{"formula": "CaAg4Ga2", "sg": "P42/mnm", "xc": "DFT (r2SCAN)", "crystallographic density D_x [g cm⁻³]": 7.49, "formation energy with respect to competing phases [meV per atom]": 51, "cohesive energy of the solid [eV atom⁻¹]": 2.96, "density of states at the Fermi level [per eV per atom]": 0.37}
{"formula": "ScPd2Zn9", "sg": "R-3m", "xc": "DFT (r2SCAN)", "average volume per atom [Å³/atom]": 14.6}
{"formula": "La3Y2Co2", "sg": "C2/m", "xc": "DFT (r2SCAN)", "elastic constant C11 [GPa]": 51.0, "elastic constant C12 [GPa]": 27.5, "elastic constant C13 [GPa]": 25.3, "elastic constant C22 [GPa]": 73.5, "elastic constant C23 [GPa]": 23.8, "elastic constant C33 [GPa]": 51.5}
{"formula": "DyMoO4Cl", "sg": "C2/m", "case": "Mg on Dy's site", "xc": "hybrid DFT (HSE06)", "remark": "4f levels left out", "(0/+1) level relative to the valence band maximum [eV]": 0.65, "donor ionization energy (0/+1) [eV]": 3.15, "acceptor ionization energy (−1/0) [eV]": 1.16, "(−1/0) level's depth below the conduction band minimum [eV]": 2.64}
{"formula": "Cu2ZnSn0.5Ge0.5S4", "sg": "Pmn21", "case": "random-alloy phase", "lab value": "undoped Cu2ZnSn0.5Ge0.5S4 (alloy, I-4): band gap = 1.94 eV (UV-vis diffuse reflectance)", "xc": "hybrid DFT (HSE06)", "computed bandgap energy [eV]": 1.47}
{"formula": "NaPrO2", "sg": "I41/amd", "case": "at 600 K", "xc": "DFT (r2SCAN)", "phonon thermal conductivity [W m⁻¹ K⁻¹]": 2.9, "isotopically pure κ_ph [W m⁻¹ K⁻¹]": 2.9, "lattice thermal conductivity including grain-boundary scattering (100 nm grains) [W m⁻¹ K⁻¹]": 2.2, "lattice thermal diffusivity (D_lat) [mm²/s]": 1.1, "C_V per unit volume [MJ/(m³ K)]": 2.51, "heat-capacity-weighted anharmonic linewidth (% of frequency)": 7.8}
{"formula": "CdSnAs2", "sg": "P-4m2", "case": "neutral As_Sn, 32-atom cell, from the pure elements", "xc": "DFT (LDA)", "remark": "doubtful", "ΔE_f [eV]": 1.06}
{"formula": "Be2Zn3Se3Te2", "sg": "R3m", "xc": "hybrid DFT (HSE06)", "computed direct band gap [eV]": 1.900}
{"formula": "Mn5Co6Al (130)", "sg": "Cmmm", "case": "slab: large", "xc": "DFT (r2SCAN)", "meta-GGA (r2SCAN) adsorption energy for *F [eV]": -1.414}
{"formula": "amorphous Si3N4", "case": "Sb on Si's site", "xc": "hybrid DFT (HSE06)", "remark": "this method missed its lab check in oxides; a learned potential made the glass", "std. dev. over sites, vertical level vs. VBM, +1 → 0 [eV]": 0.89, "std. dev. over sites, vertical level vs. VBM, 0 → +1 [eV]": 0.38, "std. dev. over sites, vertical level vs. VBM, 0 → -1 [eV]": 0.66, "std. dev. over sites, vertical level vs. VBM, -1 → 0 [eV]": 0.14}
{"formula": "melt-quenched amorphous ZnInSnWOx (Zn:In:Sn:W = 41:28:24:7)", "xc": "r²SCAN+rVV10", "remark": "a learned potential made the glass", "harmonic phonon specific heat at 500 K [J/g·K]": 0.455, "harmonic phonon specific heat at 600 K [J/g·K]": 0.469}
{"formula": "Cs2BaPb2S4", "sg": "C2/m", "xc": "r²SCAN+rVV10", "mean Bader effective charge Q_B of Cs [e]": 0.81, "mean Bader effective charge Q_B of Ba [e]": 1.44, "mean Bader effective charge Q_B of Pb [e]": 0.77, "mean Bader effective charge Q_B of S [e]": -1.15}
{"formula": "Li4Cl3Br", "sg": "Pm-3m", "case": "-1.2% biaxial strain in the (001) plane", "xc": "DFT-PBEsol", "lowest zone-center optical phonon frequency (negative if imaginary) [cm-1]": 89.95}
{"formula": "FeMoO4Cl", "sg": "P4/nmm", "case": "sheet, 1 layer", "xc": "r²SCAN+rVV10", "remark": "not the ground state", "cleaving energy [J m-2]": 0.48}
{"formula": "RbNaSeO4", "sg": "P63", "xc": "r²SCAN shifted to the HSE06 gap", "photon energy hν at the 1 per micron onset of direct absorption [eV]": 6.74, "computed excess of the optical onset over the energy gap [eV]": 0.98, "photon energy hν at the 10 per micron onset of direct absorption [eV]": 7.02, "α_direct at λ = 589 nm [per μm]": 0.00, "ideal solar cell efficiency for a 0.5 μm thick absorber with direct absorption only [%]": 0.0}
{"formula": "NaPb2MnBr8", "sg": "P2/m", "xc": "r²SCAN+U+rVV10", "principal component of the electric field gradient at the sodium site [×10²¹ V/m²]": 0.32, "asymmetry parameter η of the Na EFG tensor": 0.59, "Na NQCC (absolute value) [MHz]": 0.810, "Na NQR frequency ν_NQR (highest line) [MHz]": 0.428, "principal component of the electric field gradient at the lead site [×10²¹ V/m²]": 2.34, "asymmetry parameter η of the Pb EFG tensor": 0.96}